DFT results

tetragonal ScMo4 [I4/m]; r²SCAN; formation energy 0.1 eV/atom
Mn5Si3-type Zr5Si3 [P63/mcm], Mn substituting for Si, 1 in 12; r²SCAN; near-Fermi-level density of states (DOS, window half-width ≈ 0.4 eV) 0.572 states/eV per atom; spin polarisation near the Fermi level -0.22 %; total magnetic moment per cell 3.773 Bohr magnetons; maximum local spin moment 3.701 Bohr magnetons
AgI [F-43m], holes; HSE06 + SOC; peak τ-scaled power factor σS²/τ at 300 K 6.7 ×10¹⁰ W/(m K² s); peak τ-scaled power factor σS²/τ at 600 K 19 ×10¹⁰ W/(m K² s); peak τ-scaled power factor σS²/τ at 900 K 35 ×10¹⁰ W/(m K² s)
WCoB [Pnma], electrons; HSE06 + SOC; Seebeck coefficient at 300 K and a carrier concentration of 1e+18 cm⁻³ -6 μV/K; Seebeck coefficient at 300 K and a carrier concentration of 1e+19 cm⁻³ -6 μV/K; Seebeck coefficient at 300 K and a carrier concentration of 1e+20 cm⁻³ -7 μV/K; Seebeck coefficient at 300 K and a carrier concentration of 1e+21 cm⁻³ -9 μV/K
tetragonal LiYF4 [I4_1/a]; PBE0; stiffness matrix element C33 166 GPa; stiffness matrix element C44 41.1 GPa; stiffness matrix element C66 26.3 GPa; vs expt.: C33 = 156 GPa (ultrasonic), C44 = 40.9 GPa (tetragonal, single crystal, 298 K), C66 = 17.7 GPa (tetragonal, single crystal, 298 K)
monoclinic FrNH2 [P2_1/m]; HSE06; calculated bandgap 2.7 eV
monoclinic HgPu(SO4)2 [C2/m]; r2SCAN+rVV10; S 3p PDOS per atom integrated over occupied states 1.2; occupied S 3p band centre relative to EF -7.72 eV; O 2p PDOS per atom integrated over occupied states 4.8; occupied O 2p band centre relative to EF -4.49 eV
trigonal ZnHfN2 [P3m1], 20 GPa; B1WC; calculated smallest valence-to-conduction band gap at the same k-point 4.135 eV
Co5SiB2 [I4/mcm]; r²SCAN; Drude plasma frequency 3.52 eV; r.m.s. Fermi speed 3.54 ×10⁵ m/s; interconnect figure of merit ρλ 16.7 ×10⁻¹⁶ Ω m²; minimum plasma frequency 3.37 eV; maximum plasma frequency 3.60 eV; resistivity–mean free path product along the best axis 16.6 ×10⁻¹⁶ Ω m²
orthorhombic Ba2RhPtBi4 [Amm2]; r2SCAN+rVV10; shear elastic modulus 21.7 GPa; modulus of elasticity 57.9 GPa; lateral contraction ratio ν 0.34; mass density 9.75 g cm⁻³; B 58.2 GPa; Ranganathan–Ostoja-Starzewski anisotropy index 0.09
orthorhombic Ti5Co6Ni [Immm]; r2SCAN + SOC; magnetic polarization J (spin only) 0.42 T
monoclinic TlCuScF6 [C2]; r2SCAN+U; Vzz(Tl) -5.10 ×10²¹ V/m²; Tl-site field-gradient asymmetry parameter 0.63; Vzz(Cu) -25.0 ×10²¹ V/m²; Cu-site field-gradient asymmetry parameter 0.05; absolute value of eQV_zz/h at the copper nucleus 133 MHz; max. NQR freq. (Cu) 66.5 MHz
monoclinic Sr(BF4)2 [C2/m]; r2SCAN shifted to the HSE06 gap; zero-frequency electronic refractive index 1.39; high-frequency dielectric constant 1.93; 589 nm refractive index 1.39; birefringence Δn at long wavelengths 0.013; birefringence Δn at 589 nm 0.013; νd 150
tetragonal CuAl2(110) on top of cubic LiI(100); r2SCAN+rVV10 with HSE06 band edges (remark: this method failed a lab check: a barrier's change between two metals on one substrate); electron barrier height 2.78 eV; hole barrier height 2.19 eV
Rb2UBr4Cl2 [C2/m]; r2SCAN+U shifted to the HSE06 gap; refractive index n for 589 nm light polarised at 37° to the c axis 1.77; real part of the refractive index at 589 nm with the electric field 30° off the a axis 1.80; index of refraction along b at a wavelength of 589 nm 1.82
tetragonal NiPt2Au [P4mm]; r²SCAN; mean Bader charge on nickel atoms 0.45 e; mean Bader charge on platinum atoms -0.15 e; mean Bader charge on gold atoms -0.16 e
L12 TaCo3 [Pm-3m]; r²SCAN; spontaneous magnetization 0.45 T; P(EF) -92 %
CsCrF6 [R-3m]; r2SCAN+U; formation energy -2.6 eV/atom
BiMn3(BO3)4 [C2]; r2SCAN+U; bismuth phonon band centre 96 cm-1; manganese phonon band centre 278 cm-1; boron phonon band centre 879 cm-1; oxygen phonon band centre 496 cm-1
Ta2OsAl3 [P63/mmc], (10-11) surface; PBEsol; surface energy γ 2.4 J/m^2
orthorhombic AsPO4 [Pnma], conduction electrons; HSE06 + SOC; peak τ-scaled power factor σS²/τ at 300 K 17 ×10¹⁰ W/(m K² s); peak τ-scaled power factor σS²/τ at 600 K 36 ×10¹⁰ W/(m K² s); peak τ-scaled power factor σS²/τ at 900 K 48 ×10¹⁰ W/(m K² s)
tetragonal WNiRh2 [I4/mmm]; r²SCAN; Drude plasma frequency 4.81 eV; r.m.s. Fermi speed 3.79 ×10⁵ m/s; interconnect figure of merit ρλ 9.41 ×10⁻¹⁶ Ω m²; minimum plasma frequency 4.59 eV; maximum plasma frequency 5.23 eV; resistivity–mean free path product along the best axis 7.15 ×10⁻¹⁶ Ω m²
cubic Nb3Ge(100)/polar orthorhombic ZrO2(100) interface; r2SCAN+rVV10 (remark: this method failed a lab check: work of separation); W_sep 2.59 J/m^2
Ca6Ag5Zn [Cmmm]; r²SCAN; product of resistivity and electron mean free path along the least favourable axis 11.2 ×10⁻¹⁶ Ω m²
Ba2ZnV2O8 [P21/c]; r²SCAN; electron effective mass mn* (density of states) 6.2 m_0; electron effective density of states (Nc) at 300 K 3.9e+20 cm^-3; energy separation between the two lowest conduction bands 0.00 eV; effective hole mass 27 m_0; hole DOS effective mass 21 m_0; hole effective density of states (Nv) at 300 K 2.4e+21 cm^-3
Ca4Co3C5 [P-1]; r²SCAN; dNN(C–C) 1.30 Å; shortest Co–C distance 1.82 Å; shortest Ca–C distance 2.56 Å
monoclinic PtSeO3 [C2/m]; r2SCAN+rVV10; average volume of platinum atoms by Bader partitioning 19.9 Å3; average volume of selenium atoms by Bader partitioning 15.3 Å3; average volume of oxygen atoms by Bader partitioning 12.6 Å3
monoclinic CsICl4 [C2/c]; r2SCAN+rVV10; effective mass of holes at 2° to the ab-plane normal 2.1 m_0; b-axis hole effective mass 8.0 m_0; effective hole mass along a direction 2° from the a axis 9.1 m_0
hexagonal Ti6MnP2 [P-62m]; r²SCAN; on-site magnetic moment m_Mn 1.88 Bohr magnetons
monoclinic TlCoVCl6 [C2]; r2SCAN+U+rVV10; Tl 6s PDOS per atom integrated over occupied states 2.0; barycentre of the filled part of the Tl 6s band referenced to the valence band edge Ev -3.03 eV; Tl 6p PDOS per atom integrated over occupied states 0.7; Co 3d PDOS per atom integrated over occupied states 7.2; barycentre of the filled part of the Co 3d band referenced to the valence band edge Ev -3.25 eV; V 3d PDOS per atom integrated over occupied states 3.4
rhombohedral ZrMoCN [R3m]; r²SCAN; near-Fermi-level density of states (DOS, window half-width ≈ 0.2 eV) 0.369 states/eV per atom; average Fermi velocity 5.019 10⁵ m/s
CoSi2 on Si(111), with segregated Bi; r2SCAN with HSE06 band edges (remark: this method failed its lab check); electron barrier height 0.22 eV; hole barrier height 0.90 eV